First-principles data

CaCd₂Sb₂ (P-3m1), 8 GPa by DFT-r2SCAN (remark: doubtful) => mean electronic relative permittivity 13.26, mean lattice thermal conductivity at 300 K 3.107 W/(m K), lattice thermal conductivity across the c axis at 300 K 3.160 W/(m K), lattice thermal conductivity along the c axis at 300 K 3.002 W/(m K), mean lattice thermal conductivity at 300 K with a single isotope of each element 3.130 W/(m K), long-wavelength refractive index (mean over directions) 3.642; vs measured: CaCd2Sb2 (P-3m1) at ambient pressure: thermal conductivity = 1.06 W/(m K) (295 K, less the electrons' part, measured total less a negligible Wiedemann-Franz part)
9R-ZnS by PBEsol+U => mean electronic relative permittivity 5.596, long-wavelength refractive index (mean over directions) 2.366, birefringence (extraordinary less ordinary index) 0.016; vs measured: ZnS (cubic, F-43m): electronic permittivity = 5.13; ZnS (phase not stated): refractive index = 2.356 (Ag-activated); ZnS (wurtzite, P63mc): size of the birefringence = 0.02